First-principles data

| formula | symmetry | measured | functional | result |
|---|---|---|---|---|
| RbLa₂C₆O₆N₆Cl | P6₃/m | - | r2SCAN | shear elastic modulus 26.4 GPa; Young's modulus 68.9 GPa; negative ratio of transverse to axial strain 0.31; crystal density 3.69 g/cm3; bulk modulus B 50.4 GPa; A^U 4.1 |
| dicalcium silicate | C2/c | Ca2SiO4 (P21/c): bulk modulus = 103 GPa (powder); Ca2SiO4 (monoclinic (belite), P21/c): density = 3.28 g/cm³; Ca2SiO4 (phase not stated): Young's modulus = 140 GPa | r2SCAN | shear elastic modulus 49.2 GPa; Young's modulus 122 GPa; negative ratio of transverse to axial strain 0.24; crystal density 3.03 g/cm3; bulk modulus B 71.0 GPa; A^U 0.86 |
| Mn₂InO₅ | Cmcm | - | r2SCAN+U | shear elastic modulus 61.2 GPa; Young's modulus 162 GPa; negative ratio of transverse to axial strain 0.32; crystal density 5.28 g/cm3; bulk modulus B 152 GPa; A^U 0.60 |
| B20 CoSi | P213 | - | r2SCAN | shear elastic modulus 132 GPa; Young's modulus 337 GPa |
| Sc₄AsPSe₂ | P2/m | - | r2SCAN | shear elastic modulus 61.2 GPa; Young's modulus 150 GPa; negative ratio of transverse to axial strain 0.22; crystal density 4.59 g/cm3; bulk modulus B 90.5 GPa; A^U 0.39 |
| SrAg₂Si₂ | I4/mmm | density = 5.94 g/cm³ (ThCr2Si2 type, X-ray density, X-ray diffraction) | r2SCAN | shear elastic modulus 46.5 GPa; Young's modulus 116 GPa; negative ratio of transverse to axial strain 0.25; crystal density 5.91 g/cm3; bulk modulus B 77.5 GPa; A^U 0.15 |
| NiRhPd₂ | Cm | - | r2SCAN | shear elastic modulus 81.4 GPa; Young's modulus 215 GPa; negative ratio of transverse to axial strain 0.32; crystal density 11.3 g/cm3; bulk modulus B 198 GPa; A^U 0.68 |
| Cr₂Ni₅Rh₂ | C2/m | - | r2SCAN | shear elastic modulus 101 GPa; Young's modulus 259 GPa; negative ratio of transverse to axial strain 0.28; crystal density 9.45 g/cm3; bulk modulus B 199 GPa; A^U 0.86 |
| Nd₂Ni₂Al | Immm | - | r2SCAN | shear elastic modulus 28.9 GPa; Young's modulus 77.8 GPa; negative ratio of transverse to axial strain 0.35; crystal density 7.18 g/cm3; bulk modulus B 84.1 GPa; A^U 0.48 |
| La₆AuSe₅ | C2/m | - | r2SCAN+rVV10 | shear elastic modulus 33.5 GPa; Young's modulus 86.9 GPa; negative ratio of transverse to axial strain 0.30; crystal density 6.92 g/cm3; bulk modulus B 71.4 GPa; A^U 1.7 |
| Pt₆Cu₅Al | Cmmm | - | r2SCAN | shear elastic modulus 70.1 GPa; Young's modulus 190 GPa; negative ratio of transverse to axial strain 0.35; crystal density 15.5 g/cm3; bulk modulus B 214 GPa; A^U 1.5 |
| BaSr₂As₂ | P-3m1 | - | r2SCAN+rVV10 | shear elastic modulus 16.4 GPa; Young's modulus 42.1 GPa; negative ratio of transverse to axial strain 0.29; crystal density 4.28 g/cm3; bulk modulus B 29.8 GPa; A^U 2.1 |
| HgCdSe₂ | I-42d | - | r2SCAN+rVV10 | shear elastic modulus 13.5 GPa; Young's modulus 37.4 GPa; negative ratio of transverse to axial strain 0.38; crystal density 6.82 g/cm3; bulk modulus B 53.7 GPa; A^U 1.4 |
| Pt₂Al | Pmma | - | r2SCAN | shear elastic modulus 95 GPa; Young's modulus 249 GPa |
| Ca₂Ag₂Zn₃ | C2/m | - | r2SCAN | shear elastic modulus 22.6 GPa; Young's modulus 59.7 GPa; negative ratio of transverse to axial strain 0.32; crystal density 5.67 g/cm3; bulk modulus B 55.2 GPa; A^U 0.47 |
| RbSi₂O₄(OH) | C2/m | - | r2SCAN | shear elastic modulus 15 GPa; Young's modulus 39 GPa |